Computed values

Cr$_2$SbS$_2$ (No. 11) by r²SCAN => DOS at the Fermi level 0.28 per eV per atom
a-Ta$_2$O$_5$-ZrO$_2$-Al$_2$O$_3$ (41.3 mol% ZrO$_2$ and 7.9 mol% Al$_2$O$_3$, balance Ta$_2$O$_5$) by r2SCAN+rVV10 (remark: a learned potential made the glass) => average Born effective charge of Al 3.27 e, average Born effective charge of O -2.46 e, average Born effective charge of Ta 6.02 e, average Born effective charge of Zr 5.42 e
Zn$_2$La$_5$O$_2$ (No. 46) by r2SCAN+rVV10 => number of 5d electrons per lanthanum atom in filled states 2.1, occupied La 5d band centre relative to E$_F$ -1.85 eV, number of 4f electrons per lanthanum atom in filled states 0.2, occupied La 4f band centre relative to E$_F$ -2.48 eV, number of 3d electrons per zinc atom in filled states 9.9, occupied Zn 3d band centre relative to E$_F$ -7.18 eV
Ca2MgCdAs2Cl2 (P3m1) by r²SCAN => ρ 3.48 g/cm^3, decomposition energy ΔE$_d$ (compound minus competing phases) 21 meV per atom, cohesion energy 3.51 eV per atom
nickelous oxide (No. 166), -1.5% uniaxial deformation along [11-20] by rigid-ion Morse (force field) => maximum zone-centre phonon frequency ω$_{max}$ of the modelled cell 728.7 cm⁻¹, energy difference ΔE with respect to the unstrained lattice 1.973 meV per atom, σ (uniaxial, tension positive) -4.593 GPa
Cr$_3$VP$_6$O$_{24}$ (No. 1) by r2SCAN+U shifted to the HSE06 gap => n$_∞$ 2.61, ε$_∞$ 6.81, n(589 nm) 2.12, birefringence in the long-wavelength limit 0.278, Δn at 589 nm 0.376, E$_{onset}$ (direct absorption, α = 1/μm) 1.29 eV
ZrCu$_2$TeSe$_2$ (No. 12) by r²SCAN => m$_e$* 0.83 m_0
amorphous Hf$_{0.5}$La$_{0.5}$O$_{1.5}$N$_{0.17}$/4H-SiC stack by dielectric-dependent PBE0 (remark: a learned potential made the glass) => calculated band gap of the dielectric 4.925 eV
RhRuMoW (No. 123), 4/4 SL by GGA-PBEsol => average volume per atom 14.4 Å³/atom
rutile tin(IV) oxide, biaxial ε$_∥$ = -3.6%, (100) plane by r²SCAN => average volume per atom 11.7 Å³/atom; vs measured: unstrained SnO2 (P42/mnm): volume 11.91 Å³/atom (diffraction)
PdKPS$_4$ (No. 136), at a temperature of 300 K by r2SCAN+rVV10 => 100 × F$_{cubic}$/F$_{harmonic}$ at classical thermal displacements 17, percent of heat-carrying phonon scattering due to four-phonon processes 18, percentage of lattice thermal conductivity from wave-like tunnelling 28
Fe$_2$HfSc (No. 123) by r2SCAN+SOC => iron orbital moment m$_{orb}$ for S ∥ c 0.051 Bohr magnetons